First-principles data

At the DFT (PBEsol) level, wurtzite BP in P6$_3$mc, no. 186 shows a highest zone-centre vibration of the computed cell of 806.9 cm⁻¹.
At the DFT (PBEsol) level, ZrTaC$_2$ in P4/nmm, no. 129 (superlattice with 2/2 periodicity) shows a density of 10.46 g/cm³, a mean distance to the nearest neighbour of 2.215 Å, a lattice constant a of 3.216 Å, a lattice constant c of 9.094 Å, a mean distance from Zr to its 6 nearest neighbours of 2.298 Å and a mean distance from Ta to its 6 nearest neighbours of 2.251 Å.
According to DFT (PBEsol), Pd$_2$InGa in P6$_3$/mmc, no. 194 has a density of 9.80 g/cm³ and a states at Fermi level of 0.27 per eV per atom.
At the DFT (PBE) level, Zr3TaC4 in Pm-3m shows a formation energy of -0.89 eV/atom.
According to r2SCAN meta-GGA, HfTiMn$_4$Rh$_6$ in C2/m, no. 12 has a density of 10.04 g/cm³, an energy above competing phases of -15 meV/atom, a cohesive energy of 5.43 eV/atom and a states at Fermi level of 0.20 per eV per atom.
According to DFT-LDA, Y$_5$Ga$_2$N$_7$ in R3m, no. 160 has an electron effective mass of 0.18 m_e.
At the r²SCAN+rVV10 level, LaAlCrS$_4$ in I4/mcm, no. 140 shows a volume of 23.1 Å³/atom.
At the r²SCAN+D3(BJ) level, a 2D slab of 3R-NbS$_2$ in R3m, no. 160 (4-layer-thick film) shows a cleavage energy of 0.47 J/m2.
According to DFT (PBEsol), L12 ZrIr$_3$ in Pm-3m, no. 221 ((001)-plane biaxial strain: +3%) has a density of 17.68 g/cm³, a mean distance to the nearest neighbour of 2.785 Å, a shortest distance from Zr to its first shell of neighbours of 2.785 Å, a longest distance from Zr to its first shell of neighbours of 2.865 Å and a strain normal to the (001) plane of -2.840 %.
At the r²SCAN+D4 level, AgPS$_3$ in C2/m, no. 12 shows a volume of 21.2 Å³/atom. As measured, AgPS3 (C2/m) has a volume of 21.13 Å³/atom (diffraction).
According to vdW-DF-C09, a (11-20) slab of MoSi$_3$C$_4$ in P3m1, no. 156 (4.7 Å thick film) has a work function of 4.84 eV.
At the r2SCAN meta-GGA level, LuCo$_4$B in P6/mmm, no. 191 shows a density of 9.75 g/cm³, an energy above competing phases of 50 meV/atom, a cohesive energy of 5.14 eV/atom and a states at Fermi level of 0.60 per eV per atom.
At the HSE06@PBE level, MoSeTe in P-3m1, no. 164 shows a theoretical smallest direct gap of 1.819 eV.
According to DFT (PBEsol), Ti2Mg in P63/mmc (on the lattice of Ti2Ga) (remark: doubtful) has a magnetic moment of 0.10 μB/atom.
According to r²SCAN+rVV10, CsVH$_3$ in P6$_3$/mmc, no. 194 has a largest altermagnetic splitting of 0.02 eV, a mean altermagnetic splitting of 0.002 eV and a lead of the best altermagnetic order over the best other of 1.7 meV per magnetic atom.
According to r²SCAN+U fit to orders, Mn2FeCl6 in P21212 (transition: Néel) has a Curie-Weiss temperature by the fit to orders of -113 K.
At the r2SCAN meta-GGA level, BaPt in Cmcm, no. 63 shows a theoretical band gap of 0.00 eV.
At the DFT (PBE) level, GaAlSb$_2$ in P-4m2, no. 115 shows a volume of 30.0 Å³/atom.
According to PBE+D3(BJ), a sheet of VS2 in P-3m1 (5 layers) has a density of states within about 0.2 eV of the Fermi level of 0.684 states/eV per atom.
According to PBE0@PBE, rock-salt CaS (under uniaxial strain of +2% in the [001] direction) has a theoretical band gap of 4.21 eV. When unstrained CaS (Fm-3m) is measured, the band gap is 4.4 eV.
According to PET-OMAD-S (machine-learned potential), YPbPSe in P4/mmm has a volume of 25.0 Å³/atom.
According to DFT (PBE), ZnO in Cmc2$_1$, no. 36 has a volume of 12.4 Å³/atom. Experimentally, ZnO (P63mc) has a volume of 11.90 Å³/atom (298 K, diffraction).
At the DFT-LDA level, AlBP$_2$ in P3m1, no. 156 (under uniaxial strain of +1.5% in the [1-100] direction) shows a volume of 15.6 Å³/atom.
According to HSE06@PBE, MgZnO$_2$ in P3m1, no. 156 (under 3 GPa pressure) has a theoretical smallest direct gap of 3.665 eV. In the lab, MgZnO2 (alloy, P63mc) shows a band gap of 4.5 eV (film).
At the HSE06@PBE level, Ge$_3$Si$_3$N$_8$ in P-6, no. 174 shows a theoretical widest gap near the Fermi level of 4.742 eV and a theoretical gap between filled and empty levels of 4.742 eV.
According to vdW-DF-cx, a (001) slab of GeSiO$_4$ in P2$_1$/c, no. 14 (9.4 Å thick film) (remark: doubtful: it includes the strain energy of another functional's geometry) has a surface energy of 2.01 J/m2.
According to DFT (PBEsol), hcp Os has a density of states within about 0.2 eV of the Fermi level of 0.582 states/eV per atom, a mean Fermi velocity of 7.952 10⁵ m/s, a shear modulus (Hill average) of 278.4 GPa, a Young's modulus (Hill average) of 690.9 GPa, an elastic constant C11 of 798.2 GPa and an elastic constant C12 of 256.4 GPa. As measured, it has a shear modulus of 275.2 GPa (single crystal, Hill average of measured single-crystal constants), a Young's modulus of 620 GPa (hexagonal, 298 K), a C11 of 749.5 GPa (single crystal, 300 K) and a C12 of 229.9 GPa (single crystal, 300 K).
According to r2SCAN meta-GGA, Hg$_3$Tl$_4$Pb$_3$ in P6$_3$mc, no. 186 has a density of 11.37 g/cm³, an energy above competing phases of 51 meV/atom, a cohesive energy of 1.79 eV/atom and a states at Fermi level of 0.63 per eV per atom.
According to r2SCAN meta-GGA, TaH$_3$As$_2$O$_9$ in C2, no. 5 has a density of 4.62 g/cm³, an energy above competing phases of 33 meV/atom and a cohesive energy of 4.69 eV/atom.
According to HSE06 hybrid DFT, K4BeAs2 in R-3m has a theoretical band gap of 1.55 eV.
According to DFT (PBE), fcc Ir in Fm-3m (at 2.5 GPa) has a volume of 14.4 Å³/atom. As measured, Ir (Fm-3m) at ambient pressure has a volume of 14.15 Å³/atom (diffraction).
According to r²SCAN+rVV10, LiCuNb$_2$S$_4$ in Pmma, no. 51 has a volume of 15.4 Å³/atom.